First-principles data

tetragonal perovskite SrNbO3 in I4/mcm, no. 140
functional: PBEsol, at 300 K with vibrations
mean atomic volume at T = 300 K from the PBEsol functional with lattice vibrations: 13.05 A^3/atom
experiment: SrNbO3 (Pnma): volume = 13.07 Å³/atom (diffraction)

zirconium carbosulfide MAX phase
functional: PBEsol, at 300 K with vibrations
mean atomic volume at T = 300 K from the PBEsol functional with lattice vibrations: 15.15 A^3/atom
experiment: volume = 15.12 Å³/atom (diffraction)

K2Mo3As3 in P-6m2, no. 187
functional: PBEsol, at 300 K with vibrations
mean atomic volume at T = 300 K from the PBEsol functional with lattice vibrations: 24.71 A^3/atom

NdGaSb2 in C2221
functional: PBEsol, at 300 K with vibrations
mean atomic volume at T = 300 K from the PBEsol functional with lattice vibrations: 26.14 A^3/atom

alpha-tantalum hemicarbide in P-3m1, no. 164
functional: PBEsol, at 300 K with vibrations
mean atomic volume at T = 300 K from the PBEsol functional with lattice vibrations: 13.69 A^3/atom
experiment: volume = 13.77 Å³/atom (293 K, diffraction)

Li6AuZn in Pm-3
functional: PBEsol, at 300 K with vibrations
mean atomic volume at T = 300 K from the PBEsol functional with lattice vibrations: 16.31 A^3/atom

MgPd6BBi in P42/mmc
functional: PBEsol, at 300 K with vibrations
mean atomic volume at T = 300 K from the PBEsol functional with lattice vibrations: 15.34 A^3/atom

skutterudite YOs4P12
functional: PBEsol, at 300 K with vibrations
mean atomic volume at T = 300 K from the PBEsol functional with lattice vibrations: 15.42 A^3/atom